r²SCAN+rVV10 shifted to the HSE06 gap run on AgK₅O₂S (P4/mmm) finished: long-wavelength index of refraction = 1.74, high-frequency dielectric constant = 3.03, refractive index at 589 nm = 1.80, birefringence in the long-wavelength limit = 0.074, optical birefringence at 589 nm = 0.092, V_d = 15
r²SCAN+rVV10 shifted to the HSE06 gap run on C14H24CuN2O10S4 (P-1) finished: long-wavelength index of refraction = 1.65, high-frequency dielectric constant = 2.72, refractive index at 589 nm = 1.67, birefringence in the long-wavelength limit = 0.141, optical birefringence at 589 nm = 0.153, V_d = 44
r²SCAN shifted to the HSE06 gap run on Ga₂YBa₃O₈ (C2/m) finished: long-wavelength index of refraction = 1.90, high-frequency dielectric constant = 3.60, refractive index at 589 nm = 1.97, birefringence in the long-wavelength limit = 0.186, optical birefringence at 589 nm = 0.297, V_d = 11
r²SCAN+rVV10 shifted to the HSE06 gap run on Cs₄B₉Se₉ (P-1) finished: long-wavelength index of refraction = 2.06, high-frequency dielectric constant = 4.24, refractive index at 589 nm = 2.14, birefringence in the long-wavelength limit = 0.015, optical birefringence at 589 nm = 0.016, V_d = 17
r²SCAN+rVV10 shifted to the HSE06 gap run on RhNaCs₂Cl₆ (Fm-3m) finished: long-wavelength index of refraction = 1.84, high-frequency dielectric constant = 3.37, refractive index at 589 nm = 1.88, V_d = 24, E_onset (direct absorption, α = 1/μm) = 3.46 eV, computed offset of the absorption onset above the band gap = 0.43 eV
r²SCAN shifted to the HSE06 gap run on teepleite (Na₂BO₄H₄Cl) finished: long-wavelength index of refraction = 1.52, high-frequency dielectric constant = 2.31, refractive index at 589 nm = 1.53, birefringence in the long-wavelength limit = 0.006, optical birefringence at 589 nm = 0.006, V_d = 71 [lab value: refractive index = 1.519 (at 589 nm, in the basal plane)]
r²SCAN+rVV10 shifted to the HSE06 gap run on HfRb₂I₂Cl₄ (I4/mmm) finished: long-wavelength index of refraction = 1.86, high-frequency dielectric constant = 3.46, refractive index at 589 nm = 1.92, birefringence in the long-wavelength limit = 0.085, optical birefringence at 589 nm = 0.106, V_d = 21
r²SCAN+U shifted to the HSE06 gap run on Fe₃CaF₉ (P2₁/m) finished: long-wavelength index of refraction = 1.56, high-frequency dielectric constant = 2.43, refractive index at 589 nm = 1.58, birefringence in the long-wavelength limit = 0.045, optical birefringence at 589 nm = 0.059, E_onset (direct absorption, α = 1/μm) = 3.63 eV
r²SCAN shifted to the HSE06 gap run on Mn₂P₂S₇ (C2) finished: long-wavelength index of refraction = 2.30, high-frequency dielectric constant = 5.29, refractive index at 589 nm = 2.41, birefringence in the long-wavelength limit = 0.062, optical birefringence at 589 nm = 0.062, V_d = 15
r²SCAN+U+rVV10 shifted to the HSE06 gap run on CsKMnI4 (P21/m) finished: long-wavelength index of refraction = 1.83, high-frequency dielectric constant = 3.35, refractive index at 589 nm = 1.88, birefringence in the long-wavelength limit = 0.015, optical birefringence at 589 nm = 0.015, V_d = 24
r²SCAN+rVV10 shifted to the HSE06 gap run on C₉H₁₃ClNO₂P (P-1) finished: long-wavelength index of refraction = 1.68, high-frequency dielectric constant = 2.81, refractive index at 589 nm = 1.70, birefringence in the long-wavelength limit = 0.201, optical birefringence at 589 nm = 0.224, V_d = 33
r²SCAN shifted to the HSE06 gap run on BaPuO₄(OH)·H₂O (P-1) finished: long-wavelength index of refraction = 1.90, high-frequency dielectric constant = 3.63, refractive index at 589 nm = 1.96, birefringence in the long-wavelength limit = 0.246, optical birefringence at 589 nm = 0.266, V_d = 21
r²SCAN shifted to the HSE06 gap run on CaAuSe₂O₆ (C2/c) finished: long-wavelength index of refraction = 1.98, high-frequency dielectric constant = 3.93, refractive index at 589 nm = 2.15, birefringence in the long-wavelength limit = 0.309, optical birefringence at 589 nm = 0.658, E_onset (direct absorption, α = 1/μm) = 2.36 eV
r²SCAN shifted to the HSE06 gap run on Y2BiPuO8 (Cmmm) finished: long-wavelength index of refraction = 2.67, high-frequency dielectric constant = 7.11, refractive index at 589 nm = 2.50, birefringence in the long-wavelength limit = 0.885, optical birefringence at 589 nm = 0.847, E_onset (direct absorption, α = 1/μm) = 0.99 eV
r²SCAN shifted to the HSE06 gap run on CuNaF₄ (Cmc2₁) finished: long-wavelength index of refraction = 1.74, high-frequency dielectric constant = 3.04, refractive index at 589 nm = 1.84, birefringence in the long-wavelength limit = 0.134, optical birefringence at 589 nm = 0.183, V_d = 9.9
r²SCAN shifted to the HSE06 gap run on YSc3O6 (Ia-3) finished: long-wavelength index of refraction = 1.96, high-frequency dielectric constant = 3.83, refractive index at 589 nm = 1.99, V_d = 41, E_onset (direct absorption, α = 1/μm) = 6.10 eV, computed offset of the absorption onset above the band gap = 0.69 eV